Computed values

According to r2SCAN meta-GGA, the Mg-Mn-Co-Ni compound MgMn3CoNi3 (R-3m, #166) has a largest local moment of 3.55 μB, a spontaneous magnetization of 1.65 T, an absolute spin polarisation at the Fermi level of 99 % and an E(lowest non-FM order) − E(FM) of 113 meV per magnetic atom.

According to r2SCAN+U+rVV10, VTcBr2Cl4 (C2) has a largest local moment of 2.34 μB, a spontaneous magnetization of 0.00 T and an E(lowest non-FM order) − E(FM) of -59.3 meV per magnetic atom.

According to r2SCAN+U, the manganese technetium chloride MnTcCl6 (P312, #149) has a largest local moment of 4.46 μB, a spontaneous magnetization of 0.00 T and an E(lowest non-FM order) − E(FM) of -16 meV per magnetic atom.

According to r2SCAN+U+rVV10, the titanium bromide TiBr2 (P-3m1, #164) has a largest local moment of 1.61 μB, a spontaneous magnetization of 0.00 T and an E(lowest non-FM order) − E(FM) of -19 meV per magnetic atom.

According to r2SCAN meta-GGA, the sodium vanadium oxide Na5V3O8 (P1, #1) has a largest local moment of 1.33 μB and a spontaneous magnetization of 0.27 T.

According to r2SCAN meta-GGA, the uranium neptunium iron boride UNpFeB6 (Pbam, #55) has a largest local moment of 2.87 μB, a spontaneous magnetization of 0.67 T, an absolute spin polarisation at the Fermi level of 52 % and an E(lowest non-FM order) − E(FM) of 31 meV per magnetic atom.

According to r2SCAN meta-GGA, the rubidium mercury fluoride RbHgF4 (I4_1/amd, #141) has a largest local moment of 0.30 μB, a spontaneous magnetization of 0.00 T and an E(lowest non-FM order) − E(FM) of -38 meV per magnetic atom.

At the r2SCAN+U level, MnSO4 (I-42m, #121) shows a largest local moment of 4.34 μB, a spontaneous magnetization of 0.00 T and an E(lowest non-FM order) − E(FM) of -9 meV per magnetic atom. Experimentally, MnSO4 (CrVO4 type) has an ordered moment of 4.8 μB (for Mn, neutron diffraction).

At the HSE06 hybrid DFT level, the manganese iodide MnI2 (Pnnm, #58) shows a largest local moment of 4.60 μB, a spontaneous magnetization of 0.00 T and an E(lowest non-FM order) − E(FM) of -26 meV per magnetic atom. Experimentally, MnI2 (CdI2 type, P-3m1) has an ordered moment of 4.6 μB (for Mn, helimagnetic phase).

According to r2SCAN meta-GGA, the U-Sc-Hf-Pt compound USc2Hf2Pt5 (Cmcm, #63) has a largest local moment of 2.02 μB, a spontaneous magnetization of 0.00 T, an absolute spin polarisation at the Fermi level of 0.0 % and an E(lowest non-FM order) − E(FM) of -12 meV per magnetic atom.

At the r2SCAN meta-GGA level, Fe6RhP (I4/mmm) shows a largest local moment of 2.94 μB, a spontaneous magnetization of 2.11 T, an absolute spin polarisation at the Fermi level of 41 % and an E(lowest non-FM order) − E(FM) of 156 meV per magnetic atom.

At the PBE+U level, the calcium cobalt iron oxide Ca2Co3Fe2O10 (P1, #1) (remark: the magnetic order is undecided) shows a largest local moment of 3.83 μB, a spontaneous magnetization of 0.00 T and an E(lowest non-FM order) − E(FM) of -186 meV per magnetic atom.

At the DFT (PBE) level, high-temperature hexagonal CsCuCl3 shows a largest local moment of 0.55 μB, a spontaneous magnetization of 0.08 T, an absolute spin polarisation at the Fermi level of 100 % and an E(lowest non-FM order) − E(FM) of 0.0 meV per magnetic atom. Experimentally, CsCuCl3 (P6122) has an ordered moment of 0.58 μB (for Cu, at 4.2 K, by neutron diffraction, on a single crystal).

At the r2SCAN meta-GGA level, Fe2RuRh (Fm-3m) shows a largest local moment of 3.40 μB, a spontaneous magnetization of 1.96 T, an absolute spin polarisation at the Fermi level of 59 % and an E(lowest non-FM order) − E(FM) of 20 meV per magnetic atom.

At the r2SCAN+rVV10 level, NH4FeS2 (C2/m, #12) shows a largest local moment of 3.22 μB, a spontaneous magnetization of 0.00 T and an E(lowest non-FM order) − E(FM) of -562 meV per magnetic atom.

At the r2SCAN+U+rVV10 level, the manganese fluoride Mn2F5 (C2/c, #15) shows a largest local moment of 4.10 μB, a spontaneous magnetization of 1.14 T and an E(lowest non-FM order) − E(FM) of 9 meV per magnetic atom.

According to r2SCAN meta-GGA, Rb2AgO2 (Immm) has a largest local moment of 0.32 μB, a spontaneous magnetization of 0.00 T and an E(lowest non-FM order) − E(FM) of -17 meV per magnetic atom.

At the DFT (PBE) level, Ti2Co (I4/mmm) shows a largest local moment of 0.57 μB, a spontaneous magnetization of 0.09 T, an absolute spin polarisation at the Fermi level of 6 % and an E(lowest non-FM order) − E(FM) of 2 meV per magnetic atom.

At the r2SCAN+rVV10 level, GdBO3 (P21) (remark: the magnetic order is undecided) shows a largest local moment of 6.86 μB, a spontaneous magnetization of 1.40 T and an E(lowest non-FM order) − E(FM) of 0.0 meV per magnetic atom. As measured, GdBO3 (C2/c) has a saturation moment per atom of 1.32 μB (powder, 2 K, magnetisation saturated in 9 T).

According to r2SCAN+U+rVV10, RbBaMoSCl4 (C2/m, #12) has a largest local moment of 2.01 μB, a spontaneous magnetization of 0.00 T and an E(lowest non-FM order) − E(FM) of -113.6 meV per magnetic atom.

According to r2SCAN+rVV10, NiAs-type CrS (P6_3/mmc, #194) has a largest local moment of 3.32 μB, a spontaneous magnetization of 0.00 T, an absolute spin polarisation at the Fermi level of 0.0 % and an E(lowest non-FM order) − E(FM) of -96.8 meV per magnetic atom. Measurements on CrS (monoclinic, C2/c) find an ordered moment of 3.4 μB (for Cr, neutron diffraction).

According to DFT (PBE), the palladium titanium fluoride PdTiF6 (R-3, #148) has a largest local moment of 1.37 μB, a spontaneous magnetization of 0.00 T and an E(lowest non-FM order) − E(FM) of -22 meV per magnetic atom.

At the r2SCAN meta-GGA level, GdPtAl2 (Cmcm) (remark: the magnetic order is undecided) shows a largest local moment of 7.10 μB, a spontaneous magnetization of 0.00 T, an absolute spin polarisation at the Fermi level of 0.0 % and an E(lowest non-FM order) − E(FM) of -1 meV per magnetic atom.

At the r2SCAN meta-GGA level, the europium beryllium aluminum oxide EuBe3Al2O7 (R3m, #160) shows a largest local moment of 6.84 μB, a spontaneous magnetization of 0.70 T and an E(lowest non-FM order) − E(FM) of 2 meV per magnetic atom.